Task: estimate the r²SCAN+rVV10 result for rhombohedral CsGeBr$_3$.
Answer: cell volume per atom 35 A^3/atom

Task: estimate the rev-vdW-DF2 result for tetragonal Pt$_2$SI$_2$ (I4$_1$/amd).
Answer: cell volume per atom 30 A^3/atom

Task: estimate the r2SCAN result for RbHg2AsBr2 (P-4m2).
Answer: cell volume per atom 34 A^3/atom

When unstrained MgH2O2 (P-3m1) is measured, the volume is 8.20 Å³/atom (diffraction).
Task: estimate the PBE+D3(BJ) result for brucite MgH2O2 (P-3m1) (-1% uniaxial strain along [11-20]).
Answer: cell volume per atom 8 A^3/atom

When VSr2O4 (I4/mmm) is measured, the volume is 13.22 Å³/atom (diffraction).
Task: estimate the r²SCAN+U result for K2NiF4-type VSr$_2$O$_4$.
Answer: cell volume per atom 13 A^3/atom

Q: What does r2SCAN give for Bi2Th3O6Se3 (P-3m1)?
A: The cell volume per atom is 20 A^3/atom.

Task: estimate the MACE-MPA-0 (machine-learned potential) result for TaNb2P3 (Immm).
Answer: cell volume per atom 15 A^3/atom

Task: estimate the PBE+rVV10L result for D022 Al$_3$Nb (I4/mmm).
Answer: cell volume per atom 16 A^3/atom

Q: What does r2SCAN give for cubic RuPdGe (F$\bar{4}$3m)?
A: The cell volume per atom is 16 A^3/atom.

As measured, ScRu (Pm-3m) has a volume of 16.43 Å³/atom (diffraction).
Q: What does AM05 give for B2 ScRu (Pm-3m)?
A: The cell volume per atom is 16 A^3/atom.

When Bi2TeSe2 (R-3m) is measured, the volume is 29.43 Å³/atom (diffraction).
Task: estimate the r²SCAN+rVV10 result for skippenite (Bi$_2$TeSe$_2$).
Answer: cell volume per atom 31 A^3/atom

Q: What does r²SCAN+rVV10 give for orthorhombic Sb$_2$Se$_2$S (Pnma)?
A: The cell volume per atom is 27 A^3/atom.

Q: What does r2SCAN give for rhombohedral AlGeS (R$\bar{3}$m)?
A: The cell volume per atom is 23 A^3/atom.

Task: estimate the PBE result for BeZnS2 (P3m1) (+1.5% biaxial strain in the (0001) plane).
Answer: cell volume per atom 18 A^3/atom

Task: estimate the PBE result for tetragonal CaBaSi (P4/nmm).
Answer: cell volume per atom 34 A^3/atom

Q: What does PBE give for orthorhombic AlCuK$_2$Sb$_2$ (Pmma) (spin-unpolarized)?
A: The cell volume per atom is 32 A^3/atom.

In the lab, KSb (P21/c) shows a volume of 37.95 Å³/atom (diffraction).
Task: estimate the r²SCAN+rVV10 result for KSb (P212121).
Answer: cell volume per atom 38 A^3/atom

When RuO2 (P42/mnm) is measured, the volume is 10.45 Å³/atom (diffraction).
Task: estimate the LDA result for RuO2 (P42/mnm).
Answer: cell volume per atom 10 A^3/atom

Task: estimate the LDA result for CaAlSiH (P3m1).
Answer: cell volume per atom 16 A^3/atom

Q: What does r2SCAN give for rhombohedral NbTaNa$_2$O$_6$ (R$\bar{3}$)?
A: The cell volume per atom is 13 A^3/atom.

Q: What does r2SCAN give for Li2ZnO2 (P42/nmc)?
A: The cell volume per atom is 10 A^3/atom.

Q: What does r2SCAN give for hexagonal MoScN$_2$ (P6$_3$/mmc)?
A: The cell volume per atom is 11 A^3/atom.

In the lab, Ir (Fm-3m) shows a volume of 14.15 Å³/atom (diffraction).
Q: What does PBEsol give for fcc Ir (Fm-3m)?
A: The cell volume per atom is 14 A^3/atom.

Task: estimate the PBE result for orthorhombic LiBOF$_2$ (Pna2$_1$).
Answer: cell volume per atom 11 A^3/atom

Q: What does r²SCAN+rVV10 give for BaP3 (C2/m)?
A: The cell volume per atom is 24 A^3/atom.

Q: What does r2SCAN give for ScNiPd4H4 (Cmmm)?
A: The cell volume per atom is 10 A^3/atom.

In the lab, unstrained SnO2 (P42/mnm) shows a volume of 11.92 Å³/atom (diffraction).
Task: estimate the PBEsol result for rutile SnO$_2$ ((001) biaxial strain, ε = -2.4%).
Answer: cell volume per atom 12 A^3/atom

As measured, unstrained TaCo3 (Pm-3m) has a volume of 12.36 Å³/atom (diffraction).
Q: What does r2SCAN give for L12 TaCo3 (Pm-3m) (+1% uniaxial strain along [001])?
A: The cell volume per atom is 12 A^3/atom.

Q: What does PBE give for cubic Rh$_3$Mg$_4$ (I$\bar{4}$3d) (spin-unpolarized)?
A: The cell volume per atom is 17 A^3/atom.

Q: What does PET-OMAD-S (machine-learned potential) give for trigonal B$_2$NP (P3m1)?
A: The cell volume per atom is 9 A^3/atom.

Q: What does r²SCAN+U give for U8O19 (P63/mcm)?
A: The cell volume per atom is 15 A^3/atom.

Task: estimate the PBEsol result for half-Heusler FeTaSb.
Answer: cell volume per atom 17 A^3/atom